Computed values

At the DFT (PBEsol) level, RbScC2O6 (R-3) shows an electron effective mass m* of 1.16 m₀.
According to HSE06 hybrid DFT, K2CuH2F8 (P21/c) has a size of the largest magnetic moment inside any copper atomic sphere of 0.58 Bohr magnetons and a size of the largest magnetic moment inside any fluorine atomic sphere of 0.16 Bohr magnetons.
At the r2SCAN meta-GGA level, Zn3BeS4 (P-43m) shows a vibrational free energy at 50 K of 47 meV/atom, a vibrational free energy at 100 K of 45 meV/atom, a vibrational free energy at 200 K of 32 meV/atom, a vibrational free energy at 298 K of 10 meV/atom, a vibrational free energy at 600 K of -98 meV/atom and a vibrational free energy at 1000 K of -298 meV/atom.
At the r2SCAN meta-GGA level, ZrFeP (Pnma) shows a modulus of rigidity (G) of 102 GPa, a Young's modulus of 252 GPa, a ν of 0.23, a calculated density of 6.77 g/cc, a modulus of hydrostatic compression of 156 GPa and a universal anisotropy index A^U of 0.31.
According to PET-MAD-S 1.6 (machine-learned potential), PbZn3S2Se2 (Pm) (at the lattice parameters of HgZn3S2Se2) has a minimum optical phonon frequency ω_min at the Γ point (imaginary modes negative) of 33.48 1/cm.
According to r2SCAN+rVV10, Ba4PdPtI2 (P2/m) has an enthalpy of formation of -1.22 eV per atom.
At the r2SCAN+U level, Zn9Mn3(PO4)8 (P-1) shows an average volume per atom of 12.6 Å³ per atom.
According to r2SCAN meta-GGA, La4NSeS2 (P2/m) has a bare intraband plasma frequency ħω_p of 3.01 eV, a minimum Drude plasma frequency over polarization directions of 2.64 eV, a lowest plasmon frequency of 2.06 eV, a spectral width of the transmission window above the plasmon of 0.00 eV, a Q_LSP (−ε′/ε″) at 633 nm of 0.51 and an opaque-surface solar absorptance α_sol of 52 %.
At the r2SCAN+rVV10 level, Fr3KPt2BiSb3 (Pmn21) shows an enthalpy of formation of -0.54 eV per atom.
At the r2SCAN meta-GGA level, Ag3AuTe2 (R32) (remark: doubtful) shows an electron effective mass m* of 0.32 m₀.
At the r2SCAN meta-GGA level, La4PdIn (F-43m) shows a total magnetic moment per atom of 0.18 μ_B/atom.
At the r2SCAN with HSE06 band edges level, a Sb substitutional on Ge in melilite-type Ba2ZnGe2O7 shows a ZPL position for hole capture by a center of charge 0 of 3.02 eV, a reorganisation energy λ for hole capture by a centre of charge 0 of 1.65 eV, an average phonon energy for hole capture in charge state 0 of 49 meV, a lower limit on the Huang–Rhys factor for hole capture by a center of charge 0 of 33.6 and an emission maximum assuming radiative hole capture by a center of charge 0 of 1.37 eV.
According to r2SCAN meta-GGA, Cu2AlSnSe4 (I-42m) has a DOS at the Fermi level (SOC included) of 0.33 per eV per atom.
At the r2SCANh level, RuNO2F6 (Cmmm) (at 3 gigapascals) shows a maximum local spin moment of 1.868 Bohr magnetons.
At the r2SCAN meta-GGA level, α-rhombohedral boron shows an average volume per atom of 7.2 Å³ per atom. In the lab, B (R-3m) shows a volume of 7.32 Å³/atom (diffraction).
At the optPBE-vdW level, ZrSSe (P21/m) (+1.5% biaxial strain in the (100) plane) shows a theoretical electronic band gap of 0.72 eV. Experimentally, ZrSSe (P-3m1) has a band gap of 1.46 eV (single crystal, n-type, approximate).